{"compound": "SnGe₅Te₇", "space_group": "Cmc2₁", "method": "r2SCAN+rVV10", "field gradient Vzz (Sn) [×10²¹ V/m²]": 7.50, "field gradient's asymmetry (Sn)": 0.55}
{"compound": "CaTlK₂Cl₆", "space_group": "P2₁/c", "method": "r2SCAN+rVV10", "field gradient Vzz (Ca) [×10²¹ V/m²]": 0.39, "field gradient's asymmetry (Ca)": 0.22, "quadrupole coupling size (Ca) [MHz]": 0.380, "highest NQR line (Ca) [MHz]": 0.081}
{"compound": "Ir₂NiY₂", "space_group": "Immm", "method": "r²SCAN", "plasma frequency [eV]": 3.32, "rms Fermi velocity [×10⁵ m/s]": 3.96, "resistivity times mean free path [×10⁻¹⁶ Ω m²]": 19.1, "lowest plasma frequency [eV]": 2.66, "highest plasma frequency [eV]": 3.76, "resistivity times mean free path along best axis [×10⁻¹⁶ Ω m²]": 15.8}
{"compound": "Sc2CoNiO6", "space_group": "P21/c", "method": "HSE06", "net moment [μB per atom]": 0.10}
{"compound": "Pt₂Nb", "space_group": "Immm", "system": "under uniaxial strain of +3% in the [010] direction", "method": "r2SCAN+SOC", "volume [Å³ per atom]": 15.9, "expt.": "unstrained Pt2Nb (Immm): volume 15.60 Å³/atom (diffraction)"}
{"compound": "aluminum(III) oxide (10-10) surface", "space_group": "P6₃/mmc", "system": "film thickness 5.2 Å", "method": "r2SCAN+D3(BJ)", "surface energy [J/m²]": 1.64, "expt.": "Al2O3 (phase not stated): mean surface energy 0.9 J/m²"}
{"compound": "Mg3ZnSTe3", "space_group": "Pmm2", "method": "SevenNet-0 (machine-learned potential)", "volume [Å³ per atom]": 30.0}
{"compound": "lanthanum copper oxysulfide", "space_group": "P4/nmm", "system": "point defect F_S", "method": "r2SCAN with HSE06 band edges", "transition level above valence band (+1/-1) [eV]": 1.47, "transition level below conduction band (+1/-1) [eV]": 1.42}
{"compound": "HgIn (01-12) (R-3m)/Bi₄Se₃ (0001) (R-3m)", "method": "r2SCAN+rVV10", "work of separation [J/m²]": 0.61, "shortest distance across [Å]": 3.17, "contact potential [eV]": -0.41}
{"compound": "BaSr2Ca", "space_group": "P2/m", "method": "r²SCAN", "plasma frequency [eV]": 1.42, "rms Fermi velocity [×10⁵ m/s]": 2.37, "lowest plasma frequency [eV]": 1.28, "highest plasma frequency [eV]": 1.52}
{"compound": "Au5Si2", "space_group": "Cmcm", "method": "r²SCAN", "volume [Å³ per atom]": 17.9}
{"compound": "Th₂CF₂", "space_group": "P-3m1", "method": "r²SCAN", "nearest neighbours (Th–F) [Å]": 2.56, "nearest neighbours (Th–C) [Å]": 2.60}